tetragonal Ga3Zn5Y2 [P-4m2] by r2SCAN meta-GGA => shear modulus of elasticity 41.7 GPa, Young's modulus E 108 GPa, Poisson's ratio σ 0.29, volumetric mass density 6.62 g/cc, bulk modulus of elasticity 85.8 GPa, Ranganathan–Ostoja-Starzewski anisotropy index 0.38
YGa2 [P6/mmm] by r2SCAN meta-GGA => shear modulus of elasticity 63 GPa, Young's modulus E 151 GPa
triclinic C12H8F12I2N2 [P-1] by r2SCAN+rVV10 => shear modulus of elasticity 4.2 GPa, Young's modulus E 11.4 GPa, Poisson's ratio σ 0.35, volumetric mass density 2.50 g/cc, bulk modulus of elasticity 10.8 GPa, Ranganathan–Ostoja-Starzewski anisotropy index 8.8
hexagonal Zn4NiY [P-6m2] by r2SCAN meta-GGA => shear modulus of elasticity 52.7 GPa, Young's modulus E 135 GPa, Poisson's ratio σ 0.28, volumetric mass density 7.19 g/cc, bulk modulus of elasticity 104 GPa, Ranganathan–Ostoja-Starzewski anisotropy index 0.07
r-boron nitride by r2SCAN+rVV10 => shear modulus of elasticity 102 GPa, Young's modulus E 248 GPa [lab value: BN (hexagonal, P63/mmc): Young's modulus = 85.5 GPa (ceramic, 298 K, hot-pressed, parallel to pressing direction); BN (zincblende, F-43m): shear modulus = 410 GPa (ceramic, resonance ultrasound spectroscopy with micromechanics correction)]
tetragonal Ga2PdFe [P4/mmm] by r2SCAN meta-GGA => shear modulus of elasticity 61.5 GPa, Young's modulus E 161 GPa, Poisson's ratio σ 0.31, volumetric mass density 9.33 g/cc, bulk modulus of elasticity 139 GPa, Ranganathan–Ostoja-Starzewski anisotropy index 0.39
hexagonal ZnZr5Sb3 [P6_3/mcm] by r2SCAN meta-GGA => shear modulus of elasticity 75.2 GPa, Young's modulus E 187 GPa, Poisson's ratio σ 0.24, volumetric mass density 7.80 g/cc, bulk modulus of elasticity 122 GPa, Ranganathan–Ostoja-Starzewski anisotropy index 0.09
orthorhombic Cu2Mg5Sr [Immm] by r2SCAN meta-GGA => shear modulus of elasticity 20.9 GPa, Young's modulus E 53.6 GPa, Poisson's ratio σ 0.28, volumetric mass density 3.08 g/cc, bulk modulus of elasticity 41.2 GPa, Ranganathan–Ostoja-Starzewski anisotropy index 0.97
Ta3W [R-3m] by r2SCAN meta-GGA => shear modulus of elasticity 70.3 GPa, Young's modulus E 191 GPa, Poisson's ratio σ 0.36, volumetric mass density 17.4 g/cc, bulk modulus of elasticity 229 GPa, Ranganathan–Ostoja-Starzewski anisotropy index 0.00
TlBaCuO2 [Pnma] by r2SCAN+U => shear modulus of elasticity 9 GPa, Young's modulus E 25 GPa
Ta4Nb5 [I4/mmm] by r2SCAN meta-GGA => shear modulus of elasticity 46.7 GPa, Young's modulus E 129 GPa, Poisson's ratio σ 0.39, volumetric mass density 12.2 g/cc, bulk modulus of elasticity 188 GPa, Ranganathan–Ostoja-Starzewski anisotropy index 0.24
HoRe2 [P63/mmc] by r2SCAN meta-GGA => shear modulus of elasticity 56.4 GPa, Young's modulus E 156 GPa, Poisson's ratio σ 0.38, volumetric mass density 16.2 g/cc, bulk modulus of elasticity 219 GPa, Ranganathan–Ostoja-Starzewski anisotropy index 0.46
rhombohedral RuAgSr2O6 [R3] by r2SCAN meta-GGA => shear modulus of elasticity 31.1 GPa, Young's modulus E 84.7 GPa, Poisson's ratio σ 0.36, volumetric mass density 6.03 g/cc, bulk modulus of elasticity 99.7 GPa, Ranganathan–Ostoja-Starzewski anisotropy index 0.43
tetragonal AuCa2LiN2 [P4_2/mnm] by r2SCAN meta-GGA => shear modulus of elasticity 45.3 GPa, Young's modulus E 115 GPa, Poisson's ratio σ 0.27, volumetric mass density 5.35 g/cc, bulk modulus of elasticity 79.1 GPa, Ranganathan–Ostoja-Starzewski anisotropy index 0.93
cubic AgPd12B4 [Im-3] by r2SCAN meta-GGA => shear modulus of elasticity 27.2 GPa, Young's modulus E 77.1 GPa, Poisson's ratio σ 0.42, volumetric mass density 10.1 g/cc, bulk modulus of elasticity 161 GPa, Ranganathan–Ostoja-Starzewski anisotropy index 6.4
monoclinic TiZr2Te4 [C2/m] by r2SCAN+rVV10 => shear modulus of elasticity 35.9 GPa, Young's modulus E 89.6 GPa, Poisson's ratio σ 0.25, volumetric mass density 6.66 g/cc, bulk modulus of elasticity 58.7 GPa, Ranganathan–Ostoja-Starzewski anisotropy index 1.2
tetragonal Zn8Ru [I4/mmm] by r2SCAN meta-GGA => shear modulus of elasticity 38.6 GPa, Young's modulus E 104 GPa, Poisson's ratio σ 0.35, volumetric mass density 8.36 g/cc, bulk modulus of elasticity 117 GPa, Ranganathan–Ostoja-Starzewski anisotropy index 1.8
orthorhombic Ga3MoMg2 [Cmcm] by r2SCAN meta-GGA => shear modulus of elasticity 57.9 GPa, Young's modulus E 145 GPa, Poisson's ratio σ 0.25, volumetric mass density 5.61 g/cc, bulk modulus of elasticity 95.3 GPa, Ranganathan–Ostoja-Starzewski anisotropy index 0.67
tetragonal TiScN2 [I4_1/amd] by r2SCAN meta-GGA => shear modulus of elasticity 191 GPa, Young's modulus E 457 GPa
Y4IrSe3 [Cmmm] by r2SCAN meta-GGA => shear modulus of elasticity 40.9 GPa, Young's modulus E 103 GPa, Poisson's ratio σ 0.26, volumetric mass density 6.62 g/cc, bulk modulus of elasticity 71.3 GPa, Ranganathan–Ostoja-Starzewski anisotropy index 0.55
tetragonal Zr3Si [P4_2/n] by r2SCAN meta-GGA => shear modulus of elasticity 59 GPa, Young's modulus E 151 GPa
trigonal Ca6CBi2 [P-3m1] by r2SCAN meta-GGA => shear modulus of elasticity 15 GPa, Young's modulus E 40 GPa
NiCr2S4 [C2/m] by r2SCAN meta-GGA => shear modulus of elasticity 55 GPa, Young's modulus E 134 GPa
hexagonal TaScB4 [P6/mmm] by r2SCAN meta-GGA => shear modulus of elasticity 250 GPa, Young's modulus E 564 GPa, Poisson's ratio σ 0.13, volumetric mass density 7.89 g/cc, bulk modulus of elasticity 250 GPa, Ranganathan–Ostoja-Starzewski anisotropy index 0.17